rubidium tetrafluoroborate (space group F-43m, No. 216) | r2SCAN meta-GGA | rubidium p-band centre (occupied states only) -6.67 eV
cubic BAs (space group F-43m), +1.5% biaxial strain in the (001) plane | DFT (PBEsol) (remark: without LO-TO splitting) | highest Γ-point phonon frequency 680 cm-1; vs measured: unstrained BAs (zinc blende, F-43m): highest zone-centre phonon = 697.7 cm⁻¹ (single crystal, Raman spectroscopy)
Co3Hf (space group Pm-3m, No. 221) | r2SCAN meta-GGA | calculated density 11.61 g cm⁻³ | energy relative to the most stable decomposition products 156 meV per atom | cohesive energy per atom 5.22 eV atom⁻¹ | DOS(E_F) 1.04 per eV per atom
Ti2Co3Si (space group R-3m) | r2SCAN meta-GGA | calculated density 6.89 g cm⁻³ | energy relative to the most stable decomposition products 108 meV per atom | cohesive energy per atom 5.19 eV atom⁻¹ | DOS(E_F) 0.70 per eV per atom